Calculated properties

When Pd15Sn4Bi [P4/mmm] is calculated with r2SCAN meta-GGA, the Pd–Sn nearest-neighbor distance is 2.80 Å, the first-neighbor distance r(Pd–Pd) is 2.81 Å and the Pd–Bi nearest-neighbor distance is 2.84 Å.
We ran r2SCAN with spin–orbit coupling on Cr2MnSi [Immm, no. 71] and found that its magnetocrystalline anisotropy energy per unit volume is 0.39 MJ/m³ and its magnetic anisotropy energy (MAE) is 0.054 meV per magnetic atom.
When Ac2Rh2I [P-6m2, no. 187] is calculated with r2SCAN+rVV10, the ratio of absorption cross-section to particle volume for a small sphere suspended in water at wavelengths of 400 to 700 nm is 15 μm²/μm³ and the ratio of absorption cross-section to particle volume for a small sphere suspended in water at wavelengths of 700 to 1350 nm is 3.6 μm²/μm³.
When KEuS2 [R-3m] is calculated with r2SCAN+rVV10, the reflectance dip wavelength is 570 nm and the dip reflectance is 11 %.
We ran r2SCAN meta-GGA on CsRb5BaSi8O20 [Pm, no. 6] and found that its lattice thermal conductivity along the most conductive direction at 300 K (BTE, r2SCAN) is 1.16 W m⁻¹ K⁻¹.
When TlTcH2Cl8 [C2/m, no. 12] is calculated with r2SCAN+rVV10 shifted to the HSE06 gap, the threshold energy for direct absorption of 10 per micrometer is 1.17 eV and the photovoltaic efficiency limit of a 0.5 μm film from direct optical transitions is 15.5 %.
We ran r2SCAN+rVV10 on Ca3Mg2Sb4 [C2/m] and found that its elastic tensor component C44 is 31.3 GPa, its elastic tensor component C55 is 26.4 GPa, its elastic tensor component C66 is 16.0 GPa, its elastic tensor component C15 is 6.9 GPa, its elastic tensor component C25 is 1.8 GPa and its elastic tensor component C35 is 10.1 GPa.
We ran r2SCAN shifted to the HSE06 gap on Rb2KHfOF5 [I4mm, no. 107] and found that its zero-frequency electronic refractive index is 1.50, its high-frequency relative permittivity is 2.24, its refractive index at 589 nm is 1.51, its long-wavelength Δn is 0.062, its birefringence value (Δn) at λ = 589 nm is 0.066 and its reciprocal dispersive power is 70.
We ran r2SCAN meta-GGA on BiHfTaO6 [P-31c, no. 163] and found that its mean longitudinal optical phonon energy is 63 meV.
When ZrNbCu2Si4 [P4mm, no. 99] is calculated with r2SCAN meta-GGA, the real part of the dielectric function at 633 nm is 4.3 and the imaginary part of the dielectric function at 633 nm is 31.
When Li6SeBr2Cl2 [C2/m, no. 12] is calculated with HSE06 hybrid DFT, the calculated minimum direct band gap is 4.78 eV and the calculated energy gap including spin-orbit interaction is 4.66 eV.
We ran r2SCAN+rVV10 on Sc2Te3 [P2_1/m, no. 11] and found that its phonon free energy at 50 K is 24 meV/atom, its phonon free energy at 100 K is 19 meV/atom, its phonon free energy at 200 K is -5 meV/atom, its phonon free energy at 298 K is -40 meV/atom, its phonon free energy at 600 K is -192 meV/atom and its phonon free energy at 1000 K is -453 meV/atom.
When KBa2ReN4 [P21] is calculated with HSE06 hybrid DFT, the calculated Eg is 3.6 eV.
We ran HSE06 hybrid DFT on CdTe2 [Pa-3, no. 205] and found that its calculated minimum direct band gap is 1.30 eV and its calculated energy gap including spin-orbit interaction is 0.98 eV. Experiment gives CdTe2 (Pa-3) a band gap of 1.08 eV (film, indirect gap).
We ran r2SCAN meta-GGA on NaCu2(SO4)2(OH)·H2O [Cm, no. 8] and found that its E_f is -1.3 eV per atom.
When Y2Se [P-3m1, no. 164] is calculated with r2SCAN+rVV10, the optical reflectivity R at 450 nm is 36 %, the optical reflectivity R at 550 nm is 37 %, the optical reflectivity R at 633 nm is 33 % and the optical reflectivity R at 650 nm is 33 %.